Calculated properties

According to r2SCAN, cubic MgAu₂Ga (Fm-3m, no. 225) (+0.8% biaxial strain in the (001) plane) has a computed energy band gap of 0.00 eV.
According to HSE06, trigonal Rb₂LiAlF₆ (P-3m1, no. 164) (-3% biaxial strain in the (11-20) plane, other dimensions held) has a computed energy band gap of 9.53 eV.
At the DD-RSH-CAM with spin-orbit coupling level, monoclinic Tl₂AgAl₃Si₃O₁₂ (Cc, no. 9) shows a computed energy band gap of 6.36 eV.
At the HSE06 level, monoclinic KPb₂PuBr₈ (P2/m, no. 10) shows a computed energy band gap of 3.27 eV.
According to r2SCAN, tetragonal Sr₂AgAl₇ (P-4m2, no. 115) has a computed energy band gap of 0.00 eV.
According to PBE0, trigonal Ga₂AlN₃ (P3m1, no. 156) (+2% biaxial strain in the (0001) plane, other dimensions held) has a computed energy band gap of 4.26 eV. As measured, Ga2AlN3 (alloy, P63mc) has a band gap of 4.09 eV (film, photoluminescence peak).
According to GW (G0W0@r²SCAN), trigonal SiC (P-3m1, no. 164) (remark: doubtful) has a computed energy band gap of 2.21 eV. When SiC (6H, P63mc) is measured, the band gap is 3.0 eV (300 K, indirect).
According to PBEsol, IrRhCuSi (F-43m) has a computed energy band gap of 0.00 eV.
According to HSE06, cubic Cr₆AlP (Pm-3, no. 200) has a computed energy band gap of 0.00 eV.
According to HSE06, L12 Pt3In (Pm-3m) (-0.8% biaxial strain in the (111) plane) has a computed energy band gap of 0.00 eV. Measurements on unstrained Pt3In (Cu3Au type, Pm-3m) find a band gap of 0 eV (a metal, no gap).
At the HSE06 level, CaCu4As2 (P42/mnm) shows a computed energy band gap of 0.00 eV.
At the r2SCAN level, hexagonal YPdPtAl (P-6m2, no. 187) shows a computed energy band gap of 0.00 eV.
At the HSE06 level, orthorhombic PbMn₂SnO₈ (Cmmm, no. 65) shows a computed energy band gap of 1.83 eV.
According to HSE12, orthorhombic Ba₂HgSbBi (Cmc2₁, no. 36) (+1.5% biaxial strain in the (001) plane) has a computed energy band gap of 0.38 eV.
According to DD-RSH-CAM, Cd3STe2 (Imm2) (-1% biaxial strain in the (001) plane) has a computed energy band gap of 1.61 eV.
According to r²SCAN+rVV10, triclinic C₁₀H₂F₄O₂S (P-1, no. 2) has a computed energy band gap of 3.19 eV.
At the HSE06 level, tetragonal Pt₂Ag₃ (I4/mmm, no. 139) shows a computed energy band gap of 0.00 eV.
According to r2SCAN, tetragonal Y₃Pt₅Se (I4/mmm, no. 139) has a computed energy band gap of 0.00 eV.
According to HSE06, triclinic TeSO₅ (P-1, no. 2) has a computed energy band gap of 4.86 eV.
According to r2SCAN, Zr3Pd2Zn (P4mm) has a computed energy band gap of 0.00 eV.
At the HSE06 level, In5P2As3 (Imm2) shows a computed energy band gap of 0.76 eV. In experiments on In5P2As3 (alloy, F-43m), the band gap is 0.79 eV (film, 77 K, photoluminescence).
According to HSE06, orthorhombic HfTa₂NbC₄ (Pmm2, no. 25) has a computed energy band gap of 0.00 eV.
According to HSE06, hexagonal Ni₇Au₂ (P-62m, no. 189) has a computed energy band gap of 0.00 eV.
According to HSE12s, a (110)-oriented film of Ag₃Cu (about 8 Å thick ({100} on the underlying cubic axes), with Au for the outermost Ag) has a computed energy band gap of 0.00 eV.